Computed values

We ran r²SCAN+SOC on Ga1 Nb1 Zr1 in I4/mmm, tetragonal and found that its calculated bandgap energy is 0.00 eV. We ran GGA-PBEsol on a neutral Mg-on-Pd antisite in Mg4PdAg2 in R-3m (28-atom cell, from the pure elements) and found that its formation energy E_f is 1.48 eV. We ran GAM on As2 Cs1 Mg3 P1 Zn1 in Pmm2, orthorhombic (-1% biaxial strain parallel to (010)) and found that its volume per atom is 26.2 Å3/atom. We ran r²SCAN on Pd1 Pt1 Zn4 in C2/m, monoclinic and found that its density of states at the Fermi energy including spin-orbit interaction is 0.27 per eV per atom. When Cu1 Ge1 Sn1 in F-43m, cubic is calculated with PET-OMAD-S (machine-learned potential), the volume per atom is 19.3 Å3/atom. When Ba1 K2 Nb2 O7 in I4/mmm, tetragonal is calculated with r²SCAN, the electron mass m* in the basal (ab) plane is 0.32 m_e. We ran r²SCAN+SOC on Al2 In1 P2 Sb1 in Cm, monoclinic and found that its hole effective mass (harmonic mean over directions) is 0.240 m_e. When C1 S3 Sc6 in P2_1/c, monoclinic is calculated with r²SCAN, the orbital-resolved DOS at EF for Sc 3d (eV⁻¹ per Sc atom) is 0.96, the orbital-resolved DOS at EF for C 2p (eV⁻¹ per C atom) is 0.13 and the orbital-resolved DOS at EF for S 3p (eV⁻¹ per S atom) is 0.061. When Bi2 Mn3 Se2 in C2/m, monoclinic is calculated with r²SCAN, the plasma frequency is 2.85 eV, the rms band velocity at the Fermi level is 5.03 ×10⁵ m/s, the product of resistivity and mean free path is 32.8 ×10⁻¹⁶ Ω m², the minimum plasma frequency is 2.77 eV, the maximum plasma frequency is 2.97 eV and the ρλ product along the best axis is 31.1 ×10⁻¹⁶ Ω m². We ran r²SCAN on orthorhombic ZnAs and found that its volume per atom is 19.4 Å3/atom. Experiment gives it a volume of 19.46 Å³/atom (100 K, diffraction). We ran r²SCAN on Mg4 Sc5 Ti1 in P4/mmm, tetragonal and found that its real part of the relative permittivity at 633 nm is -5.7 and its ε2 at 633 nm is 15. We ran r²SCAN on Ba1 La1 Na1 O6 W1 in Pnnn, orthorhombic and found that its volume per atom is 15.1 Å3/atom. We ran r²SCAN+rVV10 on ordered Ba0.5Sr0.5Bi3 in Cm, monoclinic and found that its calculated density is 8.52 g/cm^3, its energy above the convex hull of competing phases is 33 meV per atom, its cohesive energy per atom is 2.96 eV/atom and its Fermi-level density of states is 0.23 per eV per atom. We ran r²SCAN with HSE06 band edges on O-site N (NO) in Bi1 Cu1 O8 W2 in P-1, triclinic (most favourable growth environment for this defect, position 2i, (x, y, z) = (0.46, 0.3, 0.52)) (remark: further charges may be stable) and found that its E_f(q = 0, EF = E_VBM) is 3.02 eV and its E_f(q = -1, EF = E_VBM) is 3.59 eV. When Ni5 Pt2 in C2/m, monoclinic is calculated with r²SCAN+DMFT at 600 K with a fixed double counting, the magnetic-ion PDOS normalized to the total DOS at the poorer DMFT gap edge (0 when the gap is absent or determined by a wide band) is 0.00 %. We ran r²SCAN on Co1 Ir7 in Fm-3m, cubic and found that its color coordinate L* is 88, its color coordinate a* is 1, its CIELAB b* is 0.00 and its CIE 1976 a,b chroma is 1. When F-43m CdS(110) on Cc Cu2SiS3(010) is calculated with r²SCAN+rVV10 with HSE06 band edges, the hole barrier from the film into the substrate is -1.11 eV and the electron barrier from the substrate into the film is -1.50 eV. When Co3 Rh1 S6 in R-3, rhombohedral is calculated with r²SCAN, the principal EFG component Vzz at the Rh site is -4.36 ×10²¹ V/m², the (Vxx − Vyy)/Vzz at the Rh site is 0.00, the principal EFG component Vzz at the S site is 5.36 ×10²¹ V/m², the (Vxx − Vyy)/Vzz at the S site is 0.20, the unsigned quadrupole coupling constant (QCC) of S is 8.99 MHz and the highest zero-field quadrupole resonance frequency of the S nuclei is 4.53 MHz. We ran r²SCAN+U on CuCo2(AsO4)2 in P-1 and found that its electron effective mass mn* (density of states) is 8.8 m_e, its conduction band effective density of states Nc at 300 K is 6.6e+20 cm⁻³, its spacing of the two lowest conduction bands in the spin channel of the CBM is 2.10 eV, its effective hole mass is 4.4 m_e, its mdh* is 4.9 m_e and its effective density of states for holes at T = 300 K is 2.8e+20 cm⁻³. We ran r²SCAN+rVV10 on Na4HgP2 in R-3m and found that its electron effective mass mn* (density of states) is 2.1 m_e, its conduction band effective density of states Nc at 300 K is 7.4e+19 cm⁻³, its energy separation between the two lowest conduction bands is 1.43 eV, its effective hole mass is 1.4 m_e, its mdh* is 3.4 m_e and its effective density of states for holes at T = 300 K is 1.6e+20 cm⁻³. We ran r²SCAN+rVV10 on Nb2AlC(0001) (P6_3/mmc) grown on AuSn(10-10) (P6_3/mmc) and found that its work of separation (WoS) is 3.21 J m-2, its shortest film–substrate distance is 2.83 Å and its Φ(film) − Φ(substrate) is 0.34 eV. When Sn4PbGeS2Te4 in Cm is calculated with GGA-PBEsol, the formation energy from the elements is -0.31 eV/atom. When Al1 Bi2 Cu1 S5 in Pnma, orthorhombic is calculated with r²SCAN+rVV10, the calculated bandgap energy is 0.80 eV. When Ag3 Au1 In3 O8 in P-1, triclinic is calculated with HSE, the magnitude of the largest Au magnetic moment within atomic spheres is 0.32 Bohr magnetons and the magnitude of the largest O magnetic moment within atomic spheres is 0.24 Bohr magnetons. We ran r²SCAN+rVV10 on NaCl(100) (Fm-3m) grown on ZnIn2Te4(100) (I-4) and found that its work of separation (WoS) is 0.106 J m-2, its shortest film–substrate distance is 3.48 Å and its dipole potential step across the interface is -0.0381 eV. We ran r²SCAN on Al3 Ba3 Ga2 in P6_3/mmc, hexagonal and found that its Fermi-level density of states is 0.43 per eV per atom. We ran DFT-LDA on half-Heusler ZrIrSb and found that its lowest zone-centre optic mode frequency (negative when imaginary) is 181.7 cm-1. We ran r²SCAN with HSE06 band edges on Si(110) covered by NiSb2 (remark: this method failed its lab check) and found that its Schottky barrier Φn is 0.82 eV and its Schottky barrier Φp is 0.30 eV. When Bi1 Cr2 Na1 O8 in I-4m2, tetragonal is calculated with r²SCAN shifted to the HSE06 gap, the photon energy at which the direct absorption coefficient reaches 1 μm⁻¹ is 3.84 eV, the calculated energy difference ΔE (absorption onset minus band gap) is 0.26 eV, the photon energy at which the direct absorption coefficient reaches 10 μm⁻¹ is 3.88 eV, the direct absorption coefficient at 589 nm is 0.00 per μm and the theoretical maximum power conversion efficiency of a 0.5 μm thick solar cell from direct absorption is 0.2 %. When the Pd 3d core level of δ-Pd2Al3 in P-3m1 (reference: palladium, in space group 225) is calculated with r²SCAN, the XPS binding energy referenced to EF is 337.45 eV, the core-level shift is 2.37 eV, the core-level binding energy shift due to initial-state effects is 1.57 eV and the core-hole screening contribution to the binding energy shift is 0.79 eV. We ran r²SCAN on double perovskite Ca2InSbO6 and found that its max. polar LO freq. is 726 cm-1. When C14H18Cl2N2PdS2 in P21/c is calculated with r²SCAN+rVV10, the electron effective mass mn* (density of states) is 13 m_e, the conduction band effective density of states Nc at 300 K is 1.2e+21 cm⁻³, the energy separation between the two lowest conduction bands is 0.00 eV, the effective hole mass is 6.4 m_e, the mdh* is 4.4 m_e and the effective density of states for holes at T = 300 K is 2.3e+20 cm⁻³.